Calculated properties

Within GGA-PBE, calcite-type nickel carbonate is found to have a spin moment of Ni of 1.55 μB. As measured, NiCO3 (R-3c) has an ordered moment of 1.9 μB (for Ni, at 4.5 K, by neutron diffraction, on a powder).